r2SCAN+rVV10 predicts that RbAuTe4 (rubidium gold telluride) [C2/c, #15] has an average net Bader charge per Rb atom of 0.81 e, an average net Bader charge per Au atom of -0.29 e and an average net Bader charge per Te atom of -0.13 e. GGA-PBEsol predicts that IrAl5 intermetallic [Pmmm, #47] has a lowest optical-branch frequency at the BZ center (negative for an imaginary mode) of 110.5 cm^-1. MACE-MPA-0 (machine-learned potential) predicts that perovskite GaNdO3 (biaxial ε_∥ = +2%, (001) plane) has a V/N of 12 Å^3/atom. In the lab, unstrained GaNdO3 (Pnma) shows a volume of 11.44 Å³/atom (diffraction). r2SCAN+U gives Mn2Sr2BaSi4O14 [C2, #5] (300 K) a cubic anharmonic force as a percentage of the harmonic force at classical thermal displacements of 14, a Γ_4ph as a percentage of Γ_total for heat-carrying phonons of 6 and a percentage contribution of tunneling to thermal conductivity of 12. r²SCAN gives ScMg2Ga3 intermetallic [P4/mmm, #123] a mass per unit volume of 4.54 g/cm3. r2SCAN+rVV10 predicts that amorphous Si55Mg45 oxide (remark: a learned potential made the glass; this method failed its lab check; its conductivities tend to be low) has a thermal conductivity at 100 K from Allen-Feldman theory of 0.489 W/m·K, a thermal conductivity at 150 K from Allen-Feldman theory of 0.708 W/m·K, a thermal conductivity at 200 K from Allen-Feldman theory of 0.858 W/m·K, a thermal conductivity at 250 K from Allen-Feldman theory of 0.961 W/m·K, a thermal conductivity at 400 K from Allen-Feldman theory of 1.13 W/m·K and a thermal conductivity at 500 K from Allen-Feldman theory of 1.19 W/m·K. r²SCAN predicts that MoMnAlC (molybdenum manganese aluminum carbide) [P-3m1, #164] has a shear modulus of 106 GPa, a Young's modulus E of 264 GPa, a Poisson's ratio σ of 0.24, a mass per unit volume of 6.42 g/cm3, a bulk modulus of 169 GPa and a universal anisotropy index A^U of 0.17. GGA-PBEsol gives MnFe5GeGa [Amm2, #38] (uniaxial [010] strain of +1%) a net magnetization of 1.4 μ_B/atom.